According to r2SCAN+U, MoO6Sc3 [R-3] (at 600 kelvin) has a lattice thermal conductivity of 6.1 W m-1 K-1, a lattice thermal conductivity without isotope scattering of 6.1 W m-1 K-1, a phonon thermal conductivity for a grain size of 100 nm of 4.6 W m-1 K-1, a lattice thermal diffusivity (D_lat) of 1.9 mm²/s, a volumetric heat capacity at constant volume of 3.19 MJ/(m³ K) and a heat-capacity-weighted relative anharmonic linewidth (% of phonon frequency) of 2.8.
At the WC level, merenskyite (palladium ditelluride) shows a N(E) within ~0.2 eV of EF of 0.488 states/eV per atom and a mean Fermi speed of 6.340 10⁵ m/s.
According to r²SCAN, Ti3W [Pm-3n] has a computed band-gap energy of 0.0 eV.
According to HSE06, beta-InSe [P63/mmc] has a computed lowest direct bandgap of 1.20 eV and a computed Eg^SOC of 1.17 eV. In the lab, it shows a band gap of 1.34 eV (as the energy of the lowest free exciton, at 17 K, by optical absorption, on a single crystal) and a band gap of 1.34 eV (12 K, photoluminescence).
At the r²SCAN level, BaIn4Sr [Imm2] shows a cell volume per atom of 31 Å^3/atom.
At the r2SCAN+U level, F8GeNi2 [C2/m] shows an elastic tensor component C46 of -1.9 GPa.
At the r²SCAN level, H7K2O9P3 [P-1] shows a F_vib(50 K) of 148 meV atom⁻¹, a F_vib(100 K) of 146 meV atom⁻¹, a F_vib(200 K) of 136 meV atom⁻¹, a F_vib(298 K) of 121 meV atom⁻¹, a F_vib(600 K) of 49 meV atom⁻¹ and a F_vib(1000 K) of -89 meV atom⁻¹.
According to r²SCAN, Ga3GeLa2Zn4 [P-4m2] has a L* (CIELAB colour) of 81, a CIE 1976 a* coordinate of 0.00, a b* coordinate in CIELAB colour space of 1 and a C*ab of 2.
At the r²SCAN level, FeY5 [C2/m] shows a cell volume per atom of 29 Å^3/atom.
At the HSE06 level, O4SiW [C2/m] shows a computed band-gap energy of 1.1 eV.
According to r2SCAN+rVV10 with HSE06 band edges, an iron substitutional on hafnium in hafnium(IV) sulfide [R-3m] has an emission linewidth at 300 K for electron capture by the +1 charge state of 0.31 eV.
According to r²SCAN, Hg3Ho [P6_3/mmc] has a mean Bader effective charge QB of Ho of 1.65 e and a mean Bader effective charge QB of Hg of -0.55 e.
At the r2SCAN + SOC level, electrons in Ba2Sr(BO3)2 [C2/m] shows a Seebeck coefficient S at T = 600 K and doping concentration 1e+18 cm⁻³ of -537 μV K⁻¹, a Seebeck coefficient S at T = 600 K and doping concentration 1e+19 cm⁻³ of -340 μV K⁻¹, a Seebeck coefficient S at T = 600 K and doping concentration 1e+20 cm⁻³ of -158 μV K⁻¹ and a Seebeck coefficient S at T = 600 K and doping concentration 1e+21 cm⁻³ of -46 μV K⁻¹.
According to r²SCAN, Tb3Ir4Ge13 [Pm-3n] has a cell volume per atom of 18 Å^3/atom.
According to HSE03, MgAgGaTe3 [Cm] (remark: without LO-TO splitting) has a highest phonon wavenumber at q = 0 (without LO–TO splitting) of 261 cm^-1.
According to r2SCAN+U shifted to the HSE06 gap, Bi3CoO7 [Ama2] has a computed blueshift of the absorption onset from the bandgap of 0.05 eV, a lowest photon energy with direct absorption coefficient α_dir ≥ 10 μm⁻¹ of 1.69 eV, a direct absorption coefficient at 589 nm of 7.3 per μm and a theoretical maximum power conversion efficiency of a 0.5 μm thick solar cell from direct absorption of 31.6 %.